Simulation summary

PrCd3P3 [P63/mmc]
functional: r2SCAN shifted to the HSE06 gap
remark: 4f levels left out
calculated E_onset − Eg: 0.67 eV
threshold energy for direct absorption of 10 per micrometer: 2.19 eV
589 nm absorption coefficient due to k-conserving transitions: 7.7 per μm
maximum theoretical PV efficiency for a 0.5-micrometer-thick absorber (direct absorption only): 15.5 %

CuO2 (copper peroxide) [Immm]
functional: GGA-PBEsol
DOS within ~0.2 eV of EF: 0.822 states/eV per atom
degree of spin polarisation around EF: -19.84 %
highest spin moment of any atom: 0.270 μ_B

PdGa [P213]
functional: GGA-PBEsol
average volume per atom: 14.5 Å³/atom
experimental value: volume 14.68 Å³/atom (295 K, diffraction)

Pb2Sn2S3Se [R-3m], uniaxial strain ε = -4.5% along [0001]
functional: DFT-LDA
lowest q = 0 optical phonon frequency ν_opt (minus sign if imaginary): -32.65 1/cm

Fr2LiNbSe4 [Fddd]
functional: r2SCAN+rVV10
E_hull: 0.0 meV per atom
crystal density: 4.99 g cm⁻³
ΔHf (incl. SOC): -1.310 eV atom⁻¹

BiTeI [P21/m], Te on Bi's site, in equilibrium with the phases into which the crystal would decompose
functional: r2SCAN+rVV10 with HSE06 band edges
formation energy at the VBM for charge state +1: 0.90 eV
formation energy at the VBM for charge state -1: 3.17 eV
formation energy at the VBM for charge state -2: 4.73 eV
formation energy at the VBM for charge state -3: 6.24 eV

SnPbGeTe3 [Cc]
functional: GGA-PBEsol
bulk modulus B0: 36 GPa

MoAu5 [P-62m]
functional: SevenNet-l3i5 (machine-learned potential)
C44: 17.77 GPa
polycrystalline Poisson's ratio ν (Hill average): 0.431
aggregate compressional wave velocity VP: 2.967 km/s
aggregate shear-wave velocity VS: 1.034 km/s
θD^el: 133.7 K